Computed values

compound; symmetry; case; functional; remark; result; experiment
monoclinic Cu2NiGeO4; P2/m; temp. 600 K; r²SCAN+U; -; "κ-weighted median phonon group velocity for transport along the least conductive direction 2.4 km s⁻¹; median heat-carrier lifetime in the least thermally conductive direction 9.0 ps"; -
monoclinic TiIr2O7; C2/m; -; r²SCAN+rVV10; -; "D_calc 8.32 g/cm^3; decomposition energy (negative if stable) 118 meV atom⁻¹; energy of cohesion 5.50 eV/atom; total density of states (TDOS) at E_F 0.15 per eV per atom"; -
RbIBr2; R-3m; -; PBEsol+D4; -; "directionally averaged hole effective mass (harmonic mean) 1.106 m₀; modulus of rigidity (Hill average) 5.47 GPa; VRH Young's modulus 14.39 GPa; elastic stiffness constant C11 21.85 GPa; elastic stiffness constant C12 11.08 GPa"; -
hexagonal barium metatitanate; -; -; r²SCAN shifted to the HSE06 gap; -; "long-wavelength limit of the optical refractive index n_∞ 2.22; ion-clamped dielectric constant 4.94; real refractive index (589 nm) 2.31; Δn(λ → ∞) 0.027; optical anisotropy Δn (589 nm) 0.031; Abbe number 19"; "refractive index = 2.2 (hexagonal, mean index); BaTiO3 (P4mm): electronic permittivity = 5.8 (from n squared), size of the birefringence = 0.064 (single crystal, at 600 nm)"
tetragonal Sr3Zr2O7; I4/mmm; -; r²SCAN+rVV10; -; enthalpy of formation -3.51 eV/atom; -
rhombohedral PbSc2SnO6; R3; -; PBEsol; without LO-TO splitting; highest phonon wavenumber at q = 0 (without LO–TO splitting) 654 cm^-1; -
orthorhombic TiCoNi2; Amm2; -; r2SCAN; -; B_0 203 GPa; -
Pd4Si; Fdd2; -; r2SCAN; -; "rigidity modulus 23.4 GPa; Young's modulus E 66.8 GPa; Poisson ratio (ν) 0.43; D_calc 9.90 g/cm^3; modulus of hydrostatic compression 152 GPa; universal anisotropic index 3.3"; Pd4Si (amorphous): shear modulus = 35.5 GPa (293 K), Young's modulus = 88 GPa, Poisson's ratio = 0.416 (293 K), density = 10.25 g/cm³, bulk modulus = 182 GPa (293 K)
orthorhombic LiCuThSe3; Cmcm; -; r2SCAN; -; "electron effective mass for density of states calculations 1.4 m₀; 300 K effective density of conduction-band states N_C 4.1e+19 per cm³; E_CB2 − E_CB1 0.00 eV; hole mass 1.2 m₀; hole DOS mass m_dh 2.6 m₀; effective density of states at the valence band edge at 300 K 1.1e+20 per cm³"; -
tetragonal Li4SBr2; P4_122; -; r²SCAN with spin–orbit coupling; -; "SOC-induced valence-band spin splitting 0.00 meV; spin-splitting energy ΔE (CB) 0.00 meV"; -
orthorhombic tungsten silicide; Cccm; spin-restricted; r2SCAN; -; cell volume per atom 13.4 Å³/atom; WSi2 (I4/mmm): volume = 13.48 Å³/atom (diffraction)
orthorhombic Y4GaCTe; Cmcm; -; r2SCAN; -; "bare Drude plasma energy 2.09 eV; smallest eigenvalue of the unscreened plasma frequency tensor 1.84 eV; lowest bulk plasmon energy 14.43 eV; solar absorptance of an opaque sample 52 %; visible light transmittance of a 10 nm film 37 %; bandwidth of hyperbolic dispersion 0.00 eV"; -
monoclinic Sr3Pd3In8; C2/m; -; r2SCAN; -; "shortest Pd–In distance 2.72 angstrom; shortest Sr–In distance 3.28 angstrom"; -
orthorhombic Mg2SiTe2Se2; Fmm2; -; r2SCAN; -; calculated bandgap 2.43 eV; -
orthorhombic Ca4BiNSe; Cmcm; -; r²SCAN shifted to the HSE06 gap with spin–orbit coupling; -; "RI at 589 nm (along a) 3.15; index of refraction along b at a wavelength of 589 nm 3.02; RI at 589 nm (along c) 3.12"; -
Ta14WFe; Cmmm; -; r2SCAN; -; magnetic moment per atom 0.00 μB per atom; -
Co2Ni5Pt2; C2/m; -; r²SCAN with spin–orbit coupling; -; μ₀M_spin 0.93 T; -
trigonal Ba2Sn6Bi; P-3m1; -; r2SCAN; -; "400–700 nm absorption cross section per volume of a sphere in water in the small-particle limit 15 μm²/μm³; 700–1350 nm absorption cross section per volume of a sphere in water in the small-particle limit 3.9 μm²/μm³"; -
Ba4Nb3O12; P63mc; -; r2SCAN; -; "slope of ln(magnetic moment) vs. ln(volume) 0.18; modulus of hydrostatic compression 97.7 GPa"; -
Ga6SeTe8; P3m1; on the lattice of Sb6SeTe8; rev-vdW-DF2; -; density of states within about 0.4 eV of the Fermi energy 0.495 states/eV per atom; -
CdZnSe2; Cm; V on Zn's site, site 2a at 0.49 0 0.48; r²SCAN+rVV10 with HSE06 band edges; -; "ZPL position for hole capture by a center of charge 0 1.29 eV; Franck–Condon shift for hole capture at charge 0 0.37 eV; average vibrational quantum for hole capture by a center of charge 0 22 meV; lower bound to the Huang-Rhys S factor for hole capture at a centre in charge state 0 16.8; classical barrier ΔE_b for non-radiative hole capture in the 0 charge state 0.56 eV; peak photon energy emitted if hole capture by the 0 charge state is radiative 0.92 eV"; -
tetragonal Sc2Cu2Ga; P4/mbm; -; r2SCAN; -; "bandwidth of hyperbolic dispersion 0.00 eV; mean ε2 over 800–2500 nm (interband only, no Drude term) 29"; -
interface of MgS with InAlP (In fraction 0.75), pseudomorphic on In0.75Al0.25P(110); -; -; HSE06 with spin–orbit coupling; this method failed a lab check: barrier for electrons; electron barrier from MgS into In0.75Al0.25P -0.425 eV; -
rhombohedral In7PAs6; R3m; external pressure of 4 GPa; r2SCAN; -; volume strain ε_V -5.739 %; -